DFT results

Formula; Space group; Theory; Result; lab value
hexagonal zirconium nickel tin (ZrNiSn); P63mc, no. 186; DFT (r2SCAN); "electric field gradient V_zz at Zr -2.17 ×10²¹ V/m²; zirconium electric field gradient (EFG) asymmetry parameter 0.00; magnitude of the Zr quadrupole coupling constant 9.24 MHz; position of the highest-frequency peak in the zirconium NQR spectrum 2.77 MHz; electric field gradient V_zz at Ni -0.80 ×10²¹ V/m²; nickel electric field gradient (EFG) asymmetry parameter 0.00"; -
2H-niobium diselenide; -; r2SCAN+rVV10; "electric field gradient V_zz at Nb -7.69 ×10²¹ V/m²; niobium electric field gradient (EFG) asymmetry parameter 0.00; magnitude of the Nb quadrupole coupling constant 59.5 MHz; position of the highest-frequency peak in the niobium NQR spectrum 9.91 MHz; electric field gradient V_zz at Se -5.90 ×10²¹ V/m²; selenium electric field gradient (EFG) asymmetry parameter 0.00"; quadrupole coupling 62 MHz (for Nb, roughly, for ⁹³Nb, above the charge-density-wave transition, by nuclear magnetic resonance)
hexagonal CsNaO4Se; P63, no. 173; DFT (r2SCAN); "electric field gradient V_zz at Cs -6.53 ×10²¹ V/m²; cesium electric field gradient (EFG) asymmetry parameter 0.00; magnitude of the Cs quadrupole coupling constant 0.542 MHz; position of the highest-frequency peak in the cesium NQR spectrum 0.116 MHz; electric field gradient V_zz at Na 0.51 ×10²¹ V/m²; sodium electric field gradient (EFG) asymmetry parameter 0.00"; -
orthorhombic Ba8Pt2RhSn; Cmmm, no. 65; DFT (r2SCAN); "electric field gradient V_zz at Rh -3.19 ×10²¹ V/m²; rhodium electric field gradient (EFG) asymmetry parameter 0.68; electric field gradient V_zz at Sn 14.6 ×10²¹ V/m²; tin electric field gradient (EFG) asymmetry parameter 0.98"; -
monoclinic F6IS6Sb; P2/c, no. 13; r2SCAN+rVV10; "electric field gradient V_zz at Sb -1.37 ×10²¹ V/m²; antimony electric field gradient (EFG) asymmetry parameter 0.67; magnitude of the Sb quadrupole coupling constant 18.0 MHz; position of the highest-frequency peak in the antimony NQR spectrum 5.04 MHz; electric field gradient V_zz at I 155 ×10²¹ V/m²; iodine electric field gradient (EFG) asymmetry parameter 0.04"; -
orthorhombic CoNi2Zn; Cmmm, no. 65; DFT (r2SCAN); "electric field gradient V_zz at Co -5.19 ×10²¹ V/m²; cobalt electric field gradient (EFG) asymmetry parameter 0.24; magnitude of the Co quadrupole coupling constant 52.7 MHz; position of the highest-frequency peak in the cobalt NQR spectrum 11.2 MHz; electric field gradient V_zz at Ni 1.60 ×10²¹ V/m²; nickel electric field gradient (EFG) asymmetry parameter 0.17"; -
La2NiZn5; Cmcm; DFT (r2SCAN); "electric field gradient V_zz at Ni 5.85 ×10²¹ V/m²; nickel electric field gradient (EFG) asymmetry parameter 0.15; magnitude of the Ni quadrupole coupling constant 22.9 MHz; position of the highest-frequency peak in the nickel NQR spectrum 11.5 MHz"; -
rhombohedral NiPtTe2; R3m, no. 160; r2SCAN+rVV10; "electric field gradient V_zz at Ni -1.85 ×10²¹ V/m²; nickel electric field gradient (EFG) asymmetry parameter 0.00; magnitude of the Ni quadrupole coupling constant 7.24 MHz; position of the highest-frequency peak in the nickel NQR spectrum 3.62 MHz"; -